Laboratory data

- LiVGe2O6 (P21/c, 40 atoms per cell, diffraction): volume of the unit cell (lab-measured) 442 Å³
- Pt2Si (I4/mmm, 6 atoms per cell): volume of the unit cell (lab-measured) 91 Å³
- AgGaTe2 (chalcopyrite, I-42d, 16 atoms per cell): volume of the unit cell (lab-measured) 472 Å³
- KAl3(OH)6(SO4)2 (alunite, R-3m, hexagonal axes, 78 atoms per cell): volume of the unit cell (lab-measured) 735 Å³